Simulation summary

orthorhombic Sr₄In₃Sn (Pmm2)
functional: r²SCAN
mean atomic volume: 35.9 Å³ per atom

orthorhombic B₄PAsSb₂ (Pmm2)
functional: PET-OMat-S (machine-learned potential)
mean atomic volume: 15.5 Å³ per atom

1T-chromium diselenide
functional: r2SCAN+rVV10
mean atomic volume: 20.2 Å³ per atom

A15 V3Ge (Pm-3n), +0.5% uniaxial strain along [110]
functional: vdW-DF3-opt1
mean atomic volume: 13.1 Å³ per atom
expt.: unstrained V3Ge (Pm-3n): volume 13.55 Å³/atom (diffraction)